Calculated properties

crystal & symmetry & case & functional & remark & result & measured \\
\hline
CaS$_2$ & Cmcm & - & GGA-PBEsol & - & calculated min. direct gap 1.495 eV & - \\
Li$_8$PoTe$_3$ & Pm$\bar{3}$m & - & r2SCAN meta-GGA & - & density 3.807 g/cm³; ⟨d$_{NN}$⟩ 2.834 Å; a-axis lattice constant 6.561 Å; avg. distance from Po to its 8 NNs 2.873 Å; avg. distance from Te to its 8 NNs 2.830 Å & - \\
PtSe & P4$_2$/m & - & r2SCAN meta-GGA & - & average Pt Bader charge 0.06 e; average Se Bader charge -0.06 e & - \\
cubic ZnGa$_2$O$_4$ (100) on tetragonal ZnSnAs$_2$ (100) & - & - & r2SCAN+rVV10 with HSE06 band edges & - & hole barrier from the film into the substrate -2.95 eV; electron barrier from the substrate into the film 0.82 eV & - \\
ordered Ba$_{0.5}$Ca$_{2.5}$Zn$_2$ & P4/mmm & - & r2SCAN meta-GGA & - & barium electric field gradient (V$_{zz}$) -13.4 ×10²¹ V/m²; η of the EFG at Ba 0.00; magnitude of e²qQ/h at the Ba site 76.6 MHz; Ba NQR frequency ν$_{NQR}$ (highest line) 38.3 MHz & - \\
cubic YMg (100) deposited on ReO3-type ScF$_3$ (100) & - & - & r2SCAN+rVV10 & - & shortest nearest-neighbor distance across the interface 2.29 Å; potential step due to the interface dipole -1.05 eV & - \\
ScRh$_6$In$_5$ & Cmmm & - & r2SCAN meta-GGA & - & average Sc Bader charge 1.61 e; average Rh Bader charge -0.79 e; average In Bader charge 0.63 e & - \\
TiAuZnGa & Pmmm & - & GGA-PBEsol & - & min. optical phonon freq. at Γ (imag. as negative) 92.50 1/cm; total EPC strength λ 0.289; electron mean free path (EMFP) at room temperature 7.668 nm & - \\
Ta$_2$O$_5$ & Pmmn & (100) in-plane biaxial strain of -1.6% & r2SCAN+rVV10 & - & V/N 13.5 Å³/atom & unstrained Ta2O5 (Pmmm): volume 12.73 Å³/atom (diffraction) \\
ZnTe & - & applied [001]–[110] shear of +3% & GGA-PBEsol & doubtful & average ε$_∞$ 9.134; orientationally averaged refractive index in the long-wavelength limit 3.022 & unstrained ZnTe (cubic, F-43m): electronic permittivity 7.3 (300 K), refractive index 2.684 (at 10000 nm) \\
Mg$_3$MnS$_4$ & P2/c & calculated at 600 K & r2SCAN meta-GGA & - & phonon frequency at which cumulative κ$_{lat}$ reaches 50% of the total 58 1/cm; phonon frequency at which cumulative κ$_{lat}$ reaches 90% of the total 232 1/cm & - \\
Ta$_2$Mo$_2$S$_5$Se$_3$ & P3m1 & Nb at the Ta position (next to 3 S and 3 Se), sublattice concentration 1/6 & HISS & - & near-Fermi-level density of states (DOS, window half-width ≈ 0.4 eV) 0.299 states/eV per atom & - \\
Ta$_4$Mn$_5$Al & P4/mmm & - & r2SCAN meta-GGA & - & rigidity modulus 106 GPa; Young's modulus of elasticity 267 GPa; transverse contraction ratio 0.26; density 11.8 g/cm³; incompressibility K 187 GPa; Ranganathan–Ostoja-Starzewski anisotropy index 0.08 & - \\
chalcopyrite LiAlTe$_2$ & - & (110) slab, slab thickness = 11.2 Å & HISS & - & surface EA 3.39 eV & - \\
TaV$_{14}$Mo & Cmmm & - & r2SCAN meta-GGA & - & enthalpy of formation -0.01 eV atom⁻¹ & - \\
CsZnPuSe$_3$ & Cmcm & - & r2SCAN+rVV10 & - & magnitude of e²qQ/h at the Zn site 12.0 MHz; Zn NQR frequency ν$_{NQR}$ (highest line) 3.59 MHz & - \\
Ba$_2$AlCrTe$_5$ & Cmc2$_1$ & - & r2SCAN+rVV10 shifted to the HSE06 gap & - & calculated optical absorption onset relative to E$_g$ 0.41 eV; optical absorption edge at 10 μm⁻¹ (direct transitions only) 1.43 eV; direct absorption coefficient at 589 nm 9.1 per μm; photovoltaic efficiency limit of a 0.5 μm film from direct optical transitions 17.7 % & - \\
Cs$_4$MnS$_4$ & P4$_2$/nmc & - & r2SCAN+rVV10 & - & average electron effective mass 5.80 m₀ & - \\
Cs2Pt3USe6 & #69 & - & r2SCAN+rVV10 & - & mean Cs Bader volume 37.0 Å^3; mean Pt Bader volume 23.2 Å^3; mean U Bader volume 19.7 Å^3; mean Se Bader volume 30.1 Å^3 & - \\
PdGa$_5$ & P2$_1$/m & - & r2SCAN meta-GGA & - & palladium electric field gradient (V$_{zz}$) 1.74 ×10²¹ V/m²; η of the EFG at Pd 0.67; magnitude of e²qQ/h at the Pd site 27.8 MHz; Pd NQR frequency ν$_{NQR}$ (highest line) 7.77 MHz & - \\
Ti$_2$Ni$_4$InGa & P4/mmm & - & r2SCAN meta-GGA & - & min. optical phonon freq. at Γ (imag. as negative) 82.68 1/cm & - \\
3R-AgScO$_2$ & - & F at the O position, assuming phase equilibrium with the bulk decomposition products & r2SCAN with HSE06 band edges & - & midgap formation energy 1.52 eV & - \\
Li$_5$SnAs$_3$ & C2/c & - & r2SCAN meta-GGA & - & optical absorption per unit volume of a small spherical particle in water between 400 and 700 nm 11 μm²/μm³; optical absorption per unit volume of a small spherical particle in water between 700 and 1350 nm 6.4 μm²/μm³ & - \\
C6H14AgClN2O4 & P21/m & - & r2SCAN+rVV10 & without LO-TO splitting & highest optical phonon frequency at Γ 3476 1/cm & - \\
Li$_4$Mg$_2$SiSe$_2$ & P$\bar{3}$m1 & - & r2SCAN meta-GGA & - & enthalpy of formation -0.98 eV atom⁻¹ & - \\
Ba2Pd5Ag5 & Pmmm & - & r2SCAN meta-GGA & - & single-crystal elastic constant C11 179 GPa; single-crystal elastic constant C12 65.0 GPa; single-crystal elastic constant C13 58.2 GPa; single-crystal elastic constant C22 128 GPa; single-crystal elastic constant C23 59.2 GPa; single-crystal elastic constant C33 131 GPa & - \\
Sr$_6$Au$_3$Zn & P2$_1$/m & - & r2SCAN meta-GGA & - & maximum ρλ over the transport axes 55.0 ×10⁻¹⁶ Ω m² & - \\
Zn$_2$WO$_4$ & C2/c & Li at the Zn position, Δμ at the growth limit of lowest defect ΔH$_f$ & r2SCAN with HSE06 band edges & - & formation energy at the VBM for charge state +1 -0.05 eV; formation energy at the VBM for charge state 0 0.95 eV; formation energy at the VBM for charge state -1 1.74 eV & - \\
RbOsCl$_2$F$_6$ & Pmmn & - & r2SCAN+rVV10 & - & average electron effective mass 5.50 m₀ & - \\
Pt8Ag & P-31m & (10-10) surface, 8.3 Å film & DFT-LDA & doubtful: it includes the strain energy of another functional's geometry & surface energy 2.56 J/m2 & - \\
Eu$_2$(CN$_2$)Br$_2$ & C2/m & - & r2SCAN shifted to the HSE06 gap & - & refractive index extrapolated to infinite wavelength 1.92; high-frequency relative permittivity 3.70; index of refraction at 589 nm 1.99; birefringence in the long-wavelength limit 0.208; 589 nm birefringence 0.223; reciprocal dispersive power 14 & - \\
MnF$_3$ & C2/c & - & r2SCAN+U & - & Mn-projected ⟨ω$_{ph}$⟩ 301 1/cm; F-projected ⟨ω$_{ph}$⟩ 291 1/cm & - \\